LaScGe in I4/mmm was studied in r2SCAN, where its E_form equals -0.83 eV per atom.

Within PBEsol, ordered Ba0.5Ca0.5PdSi in P4mm is found to have an E_form of -0.68 eV per atom.

Within r2SCAN+rVV10, FeCrSe4 in C2/m is found to have an E_form of -0.47 eV per atom.

LaNi2RuGa4 in R-3m was studied in r2SCAN, where its E_form equals -0.49 eV per atom.

CoNi14In in Amm2 was studied in r2SCAN, where its E_form equals 0.06 eV per atom.

Ag3Zn3In in P63/m was studied in HSE06 (remark: doubtful: it includes the strain energy of another functional's geometry), where its E_form equals -0.05 eV per atom.

Within r2SCAN, PbGe4SiN8 in R3m (remark: doubtful: two programs disagree under PBEsol) is found to have an E_form of 0.13 eV per atom.

Within PBEsol, Rb2PdCuF6 in Fm-3m is found to have an E_form of -1.96 eV per atom.

TiNi3-type ThPd3 in P6_3/mmc was studied in r2SCAN, where its E_form equals -0.95 eV per atom. When ThPd3 (P63/mmc) is measured, the formation enthalpy is -344.4 kJ/mol (high-temperature direct synthesis calorimetry).

Within r2SCAN, HfAu6Zn in C2/m is found to have an E_form of -0.30 eV per atom.

Within r2SCAN+rVV10, a configurationally random alloy of Cd0.65Zn0.35SnAs2 in I-42d is found to have an E_form of -0.20 eV per atom.

Within r2SCAN, HgBe3S2Se2 in Pmm2 is found to have an E_form of -0.81 eV per atom.